Tables give the first ionisation energy of actinium as 5.38 eV. In the gas phase, thorium has a first ionisation energy of 6.31 eV as a free atom. Uranium has a first ionisation energy of 6.19 eV. What is the first ionisation energy of neptunium? It is 6.27 eV.